Simulation summary

At the r²SCAN level, Zn2SiSe4 (I-42m, tetragonal) shows a maximum TSM electromechanical coupling k² of 0.2 %, a max. e31,f (clamped film) of 0.11 C/m² and a maximum harvesting FOM (e31,f)²/(ε_0ε_r) of 0.14 GPa.
According to r²SCAN, NbVMo (I4mm, tetragonal) has a magnitude of the V quadrupole coupling constant of 0.577 MHz, a frequency of the uppermost V NQR line of 0.124 MHz, a main component Vzz of the EFG tensor at Mo of 0.88 ×10²¹ V/m², an EFG asymmetry (Mo) of 0.00, a magnitude of the Mo quadrupole coupling constant of 0.470 MHz and a frequency of the uppermost Mo NQR line of 0.141 MHz.
According to r²SCAN, La2AgGa7 (P-4m2, tetragonal) has a shortest Ga–Ga distance of 2.47 angstrom, a first-neighbor distance r(Ag–Ga) of 2.61 angstrom and a first-neighbor distance r(La–Ga) of 3.35 angstrom.
At the PBEsol level, Ba2Ta2O7 (Imma, orthorhombic) (+3.6% [001]/[010] shear strain) shows a minimum optical phonon frequency ω_min at the Γ point (imaginary modes negative) of -55.96 cm^-1, a mean clamped-ion dielectric constant of 5.003 and a directionally averaged long-wavelength refractive index of 2.237.
At the r²SCAN level, wurtzite BP (P63mc) (+4.5% shear strain between [1-100] and [11-20]) shows a calculated lowest direct bandgap of 2.348 eV. In experiments on BP (F-43m), the smallest direct gap is 4.25 eV (film, photo- and electroreflectance).
At the r2SCAN + SOC level, Rb6Zn2O5 (C2/m, monoclinic) shows a SOC-induced valence-band spin splitting of 0.00 meV, a valence-band spin-splitting constant of 0.00 eV Å, a spin-splitting energy ΔE (CB) of 0.00 meV and a k-linear conduction-band spin-splitting coefficient of 0.00 eV Å.
At the r²SCAN level, Sr2Mg3Ag (R-3m, rhombohedral) shows a R at λ = 450 nm of 68 %, a R at λ = 550 nm of 80 %, a R at λ = 633 nm of 80 % and a R at λ = 650 nm of 80 %.
According to r²SCAN, Ag2ZnPdF6 (P21/c, monoclinic) has a single-crystal elastic constant C46 of 8.1 GPa.
According to r2SCAN+rVV10, Cm(NO3)(OH)2 (P21) has a main component Vzz of the EFG tensor at N of -0.79 ×10²¹ V/m², an EFG asymmetry (N) of 0.87, a magnitude of the N quadrupole coupling constant of 0.391 MHz and a frequency of the uppermost N NQR line of 0.379 MHz.
At the r2SCAN+U and HSE06 level, potassium tetrafluoroferrate(III) (Cmcm, orthorhombic) shows a wavenumber of the highest-lying longitudinal polar phonon of 635 cm^-1.
At the HSE06 level, Li2UF6 (P-31m, trigonal) shows a highest U on-site moment magnitude within atom-centered spheres of 1.68 Bohr magnetons.
At the r²SCAN level, Cu2Au13 (P-1, triclinic) shows an orbital-resolved DOS at EF for Cu 3d (eV⁻¹ per Cu atom) of 0.10 and an orbital-resolved DOS at EF for Au 5d (eV⁻¹ per Au atom) of 0.082.
According to r²SCAN, cubic strontium titanate (Pm-3m, cubic) has a bulk modulus B of 190 GPa. Measurements on it find a bulk modulus of 176 GPa (298 K, isothermal).
At the r²SCAN level, M-dysprosium tantalate (remark: 4f levels left out) shows a hull distance of 0.0 meV atom⁻¹, a crystal density of 9.23 g/cm3 and a heat of formation with spin-orbit effects included of -3.565 eV atom⁻¹.
According to r2SCAN+D3(BJ), Cs2NaInBr2Cl4 (I4/mmm, tetragonal) has an ω_max(Γ) of the simulation cell of 267.6 cm^-1.
According to r2SCAN+rVV10, monolayer TiS3 on Mo(111) (remark: the sheet didn't stay whole) has an unrelaxed W_sep of 5.359 J m⁻², an out-of-plane spacing between the 2D layer and the electrode of 1.567 angstrom, a work function Φ of the contact of 4.089 eV and a change in E_vac after adding the 2D layer of 0.758 eV.